Simulation summary

Q: What does DFT (r2SCAN) give for BaCuZnGe2 (I-4m2)?
A: The CIE 1976 lightness is 74, the CIELAB a* is -1, the CIELAB b* is -3 and the metric chroma C*ab is 3.

Q: What does r2SCAN + SOC give for SrAg2S2 (P-3m1)?
A: The 900 K conductivity-to-relaxation-time ratio (undoped) is 0.0037 ×10¹⁸ per Ω m s.

Task: estimate the DFT (r2SCAN) result for Ti5Ge2Sb (I4/mcm).
Answer: principal EFG component Vzz at the Ge site 8.26 ×10²¹ V/m², asymmetry parameter of the electric field gradient at Ge 0.37, magnitude of the Ge quadrupole coupling constant 39.2 MHz, Ge NQR frequency ν_NQR (highest line) 6.45 MHz, principal EFG component Vzz at the Sb site 6.37 ×10²¹ V/m² and asymmetry parameter of the electric field gradient at Sb 0.00

Q: What does r2SCAN with HSE06 band edges give for LaRhO3 (Pnma) (remark: only lower bounds)?
A: The p-type pinning level above the valence band edge is -1.60 eV.

Task: estimate the DFT (r2SCAN) result for the (10-10) surface of CaPdPb (P-62m) (ending in Ca over Pd).
Answer: vertical relaxation of surface calcium (negative towards the centre of the slab) -0.16 Å

Task: estimate the DFT (r2SCAN) result for Y8C3O (R-3m).
Answer: ħω_ph at 50% of cumulative ρ(77 K) 17 meV

Q: What does DFT (r2SCAN) give for RhCu6Au (P4/mmm)?
A: The density of states at the Fermi level is 0.43 per eV per atom.

Q: What does DFT (r2SCAN) give for Cr2CoIr5 (Amm2)?
A: The principal EFG component Vzz at the Co site is 1.16 ×10²¹ V/m², the magnitude of the Co quadrupole coupling constant is 11.8 MHz and the Co NQR frequency ν_NQR (highest line) is 2.50 MHz.

Task: estimate the hybrid DFT (HSE06) result for Cs2AgBiBr6 double perovskite (biaxial ε∥ = +1.5%, (001) plane).
Answer: computed E_gap 2.16 eV
As measured, unstrained Cs2AgBiBr6 (double perovskite, Fm-3m) has a band gap of 1.95 eV (diffuse reflectance).

Task: estimate the r2SCAN+U+rVV10 result for Ca3Fe2O5Br2 (I4/mmm).
Answer: volume per atom 15.6 Å^3/atom

Q: What does DFT (r2SCAN) give for YAu3Zn2 (P6_3/mmc)?
A: The bulk modulus K is 111 GPa.

Q: What does DFT (r2SCAN) give for SrCa2LaIr (P4/mmm)?
A: The computed SOC-corrected band gap is 0.00 eV.

Q: What does r2SCAN+U give for Rb4CuGe2O7 (P-1)?
A: The TN is 0.55 K, the T_MFA is 2.2 K, the TCW is -2.3 K, the bandwidth of spin-wave excitations is 1.2 meV, the maximum spin wave speed c_max is 1.3 km s⁻¹ and the minimum magnon velocity v_min is 0.06 km s⁻¹.

Task: estimate the DFT (r2SCAN) result for Ca2BiH (P4/nmm).
Answer: one-dimensional r.m.s. amplitude of vibration of calcium atoms at 0 K 0.055 Å, one-dimensional r.m.s. amplitude of vibration of bismuth atoms at 0 K 0.035 Å and one-dimensional r.m.s. amplitude of vibration of hydrogen atoms at 0 K 0.148 Å

Task: estimate the r2SCAN+rVV10 result for Se2Br (C2/m).
Answer: volume per atom 27.8 Å^3/atom

Task: estimate the WC result for a neutral iridium interstitial (Ir_i) in IrAsTe (P2_1/c) (24-atom supercell, referenced to the pure elements) (remark: doubtful: it includes the strain energy of another functional's geometry).
Answer: energy of formation 2.98 eV

Q: What does r2SCAN+rVV10 give for Ba3PbBi6Se13 (P21/m)?
A: The first-neighbor distance r(Bi–Se) is 2.71 Å, the first-neighbor distance r(Pb–Se) is 3.00 Å and the first-neighbor distance r(Ba–Se) is 3.27 Å.

Q: What does hybrid DFT (HSE06) give for CuSc5S8 (F-43m)?
A: The ion-clamped dielectric constant is 6.29, the n is 2.51, the birefringence Δn is 0.000, the electronic zero-frequency reflectivity R(0) is 0.185 and the electronic contribution to the polarizability is 45.0 Å³ per formula unit.

Q: What does DFT (r2SCAN) give for Cu3Sn (P6_3/mmc)?
A: The bulk modulus K is 124 GPa.
In the lab, Cu3Sn (Pmmn) shows a bulk modulus of 113.8 GPa (ultrasonic pulse-echo).

Q: What does r2SCAN+U give for Ba3CoSb2O9 (P6_3/mmc)?
A: The E_above_hull is 0.0 meV/atom, the volumetric mass density is 6.59 g cm⁻³ and the E_form (SOC) is -2.355 eV/atom.

Task: estimate the r2SCAN+U result for MgFeCrO4 (P4_122).
Answer: one-dimensional r.m.s. amplitude of vibration of magnesium atoms at 298 K 0.070 Å, one-dimensional r.m.s. amplitude of vibration of iron atoms at 298 K 0.066 Å, one-dimensional r.m.s. amplitude of vibration of chromium atoms at 298 K 0.057 Å and one-dimensional r.m.s. amplitude of vibration of oxygen atoms at 298 K 0.069 Å

Q: What does DFT (r2SCAN) give for SrNiRuSi2 (I-4m2)?
A: The volume per atom is 17.5 Å^3/atom.

Q: What does DFT (r2SCAN) give for YTiPd6 (P4/mmm)?
A: The plasma frequency ωp is 3.72 eV, the √⟨v_F²⟩ is 6.12 ×10⁵ m/s, the interconnect figure of merit ρλ is 23.4 ×10⁻¹⁶ Ω m², the lowest free-carrier plasma energy is 3.70 eV, the maximum plasma frequency is 3.74 eV and the ρλ along the most favorable axis is 22.8 ×10⁻¹⁶ Ω m².

Task: estimate the DFT-PBEsol result for ZrAu2Al (P6_3/mmc).
Answer: N(E) within ~0.2 eV of EF 0.490 states/eV per atom

Task: estimate the r2SCAN+rVV10 result for DyAl3Cl12 (P3_112).
Answer: first-neighbor distance r(Al–Cl) 2.09 Å and first-neighbor distance r(Dy–Cl) 2.72 Å

Task: estimate the DFT (r2SCAN) result for Tm6ReO12 (R-3).
Answer: highest phonon frequency ω_max 783 cm-1, mean phonon frequency 327 cm-1, Debye characteristic temperature from the first moment of the phonon spectrum 628 K, largest gap in the phonon spectrum 63 cm-1, energy of zero-point lattice vibrations 60.8 meV/atom and gravimetric heat capacity at constant volume (298 K) 0.269 J g⁻¹ K⁻¹

Q: What does DFT-PBEsol give for a neutral missing tungsten atom (VW) in WNi2 (P6/mmm) (Ni-rich limit, 36-atom supercell)?
A: The energy of formation is 3.63 eV.

Task: estimate the DFT (r2SCAN) result for BaSi2TeO8 (C2/m).
Answer: principal EFG component Vzz at the Ba site -13.1 ×10²¹ V/m², asymmetry parameter of the electric field gradient at Ba 0.12, magnitude of the Ba quadrupole coupling constant 74.8 MHz, Ba NQR frequency ν_NQR (highest line) 37.5 MHz, principal EFG component Vzz at the Si site -4.81 ×10²¹ V/m² and asymmetry parameter of the electric field gradient at Si 0.07

Task: estimate the r2SCAN+rVV10 shifted to the HSE06 gap result for C8H6N2S6 (P2_1/c).
Answer: index of refraction at 589 nm for light polarized 14° from the c-axis 2.03, refractive index for 589 nm light polarised parallel to the b-axis 1.46 and refractive index at 589 nm for light polarized at 20° to a 1.83

Task: estimate the DFT (r2SCAN) result for Ca2ScS3 (P-3m1).
Answer: single-crystal elastic constant C11 139 GPa, single-crystal elastic constant C12 35.6 GPa, single-crystal elastic constant C13 46.2 GPa, single-crystal elastic constant C33 135 GPa, single-crystal elastic constant C44 63.4 GPa and single-crystal elastic constant C14 16.8 GPa

Q: What does r2SCAN + SOC give for valence-band holes in Na2SiO2(OH)2·4H2O (P-1) (remark: The holes are so heavy that they may hop rather than move in bands, which the calculation assumes)?
A: The Seebeck coefficient at 300 K and a carrier concentration of 1e+18 cm⁻³ is 783 μV K⁻¹, the Seebeck coefficient at 300 K and a carrier concentration of 1e+19 cm⁻³ is 585 μV K⁻¹, the Seebeck coefficient at 300 K and a carrier concentration of 1e+20 cm⁻³ is 386 μV K⁻¹ and the Seebeck coefficient at 300 K and a carrier concentration of 1e+21 cm⁻³ is 185 μV K⁻¹.

Q: What does r2SCAN+U give for Ba2CoTiO6 (C2/m)?
A: The formation energy from the elements is -2.65 eV/atom.